Computed values

formula & space group & system & experiment & method & remark & calculated band gap [eV] \\
\hline
Ga2TeS & P-3m1, No. 164 & applied [1-100]–[0001] shear of +6.75% & - & evGW0@r2SCAN & - & 1.77 \\
Ga2AlN3 & Cmc21, No. 36 & - & Ga2AlN3 (alloy, P63mc): band gap 4.09 eV (film, photoluminescence peak) & DD-r2SCANH with spin-orbit coupling & - & 4.69 \\
Cd2Sn2AsP3 & C2, No. 5 & - & - & evGW@r2SCAN & - & 0.85 \\
Ti3MoSi2 & Fmm2 & +2% uniaxial strain along [010] & - & HSE06 & - & 0.00 \\
Sr2IrRhZn4 & Amm2, No. 38 & applied [001]–[100] shear of +2.25% & - & HSE06 & - & 0.00 \\
Li2Ti3VO8 & P4332, No. 212 & - & - & HSE06 & not the ground state & 1.02 \\
IrPtP & P21/c, No. 14 & - & - & HSE06 & - & 0.00 \\
TiTaNbIr & F-43m, No. 216 & -1.5% biaxial strain parallel to (001) & - & HSE06 & - & 0.00 \\
Ag6Ge2O7 & P21, No. 4 & - & - & HSE06 & - & 1.15 \\
(100)-oriented CrFe2Pd8 surface & C2/m, No. 12 & 13.2-Å-thick slab & - & HSE06 & not the ground state & 0.00 \\
chopinite Mg3(PO4)2 & - & - & - & HSE06 & - & 7.30 \\
Ti2CuAl3 & R-3m & +1.5% biaxial strain in the (11-20) plane & - & PBEsol+DMFT & - & 0.00 \\